First-principles data

CaCr2O4 [Pmmn] by r2SCAN+U → maximum on-site magnetic moment 2.43 μ_B, μ_0M 0.00 T, ferromagnetic stabilization energy relative to the lowest competing magnetic order -42 meV per magnetic atom [expt.: CaCr2O4 (Pnma): ordered moment = 2.88 μB (for Cr, 1.5 K, neutron powder diffraction)]
Nb4W [Fmmm] by isotropic Eliashberg theory in PBEsol → T_c (isotropic Migdal–Eliashberg) 7.3 K
Cd2Ru(CN)6 [P-31m] by r2SCAN+rVV10 → ρ_calc 3.51 g/cm³, energy relative to competing phases 156 meV per atom, cohesive energy E_c 5.50 eV per atom
LuScBe2Ga2 [P-6m2] by r2SCAN → E_form -0.5 eV per atom
YbHfO3 [Pnma] by HSE06 → E_form -3.4 eV per atom
rock-salt SiC [Fm-3m] by rSCAN (remark: doubtful: it includes the strain energy of another functional's geometry) → energy relative to wurtzite 819.2 meV per atom
LiRaCl3 [I4/mcm] by r2SCAN → average volume per atom 24 Å³ per atom
BaSr [P4/mmm] by PBEsol → average volume per atom 56 Å³ per atom
rock-salt CaS [Fm-3m], -1% uniaxial strain along [001] by PBEsol+D3 (remark: doubtful) → average electron effective mass 0.37 m_e
LiYNCl [R3m], (11-20) surface, 7.0 Å film by HSE06@PBE → surface ionization potential (IP) 4.4 eV
GaCr2VO6 [R3] by r2SCAN+rVV10 → ρ_calc 5.49 g/cm³, energy relative to competing phases 22 meV per atom, cohesive energy E_c 5.69 eV per atom
Li2CrO3 [C2/c] by r2SCAN → maximum on-site magnetic moment 1.76 μ_B, μ_0M 0.48 T, absolute value of the spin polarization at E_F 100 %, ferromagnetic stabilization energy relative to the lowest competing magnetic order 10 meV per magnetic atom